DFT results

HfIrPdAl (space group F-43m) by r²SCAN => DOS at the Fermi level (SOC included) 0.50 per eV per atom
Mg2InCr3S8 (space group R-3m) by r2SCAN and HSE06 => ε(0) 10
Be2C (space group Fm-3m) by HSE => calculated band gap Eg 1.9 eV
SnS (space group P6_3mc) by HSE => calculated band gap Eg 0.2 eV; vs measured: SnS (orthorhombic (GeS-type, Pnma)): band gap 1.16 eV (single crystal, 20 K, x-polarised optical absorption)
BaSrMgSe3 (space group Pnma), at 300 K by r2SCAN+rVV10 => κL,a 1.6 W/m·K, b-axis lattice thermal conductivity 2.2 W/m·K, LTC along the c-axis 1.2 W/m·K
Zr3N2 (space group R-3c), (0001) surface, 7.8 Å film by PET-MAD-S 1.6 (machine-learned potential) => γ_surf 2.6 J/m^2
In2S5 (space group C2/m) by r2SCAN+rVV10 => cell volume per atom 24 Å³ per atom
Mo(110) on BeO(10−10) (wurtzite structure) by r2SCAN+rVV10 => interface spacing 2.29 angstrom
CsNdZnTe3 (space group Cmcm), at 300 K by r2SCAN+rVV10 => size of cubic forces relative to harmonic forces in per cent for classical thermal motion 22, percent of heat-carrying phonon scattering due to four-phonon processes 11, percentage of κ_lat carried by phonon coherences 10
CaMgNi4 (space group F-43m) by HSE => calculated band gap Eg 0.0 eV
Ba2MnHfO6 (space group Fm-3m), at 300 K by r2SCAN+U => κ_lat 11 W/m·K, isotopically pure κph 11 W/m·K, lattice thermal conductivity including grain-boundary scattering (100 nm grains) 6.1 W/m·K, thermal diffusivity of the lattice 4.1 mm²/s, heat capacity at constant volume (Cv) 2.57 MJ/(m³ K), heat-capacity-weighted phonon–phonon linewidth in per cent of frequency 1.3
Nb2Co7 (space group C2/m) by PBEsol+DMFT => largest persistent d-electron local moment in the paramagnet 0.409 μB, largest instantaneous d-electron local moment 1.747 μB, quasiparticle mass renormalisation 1.593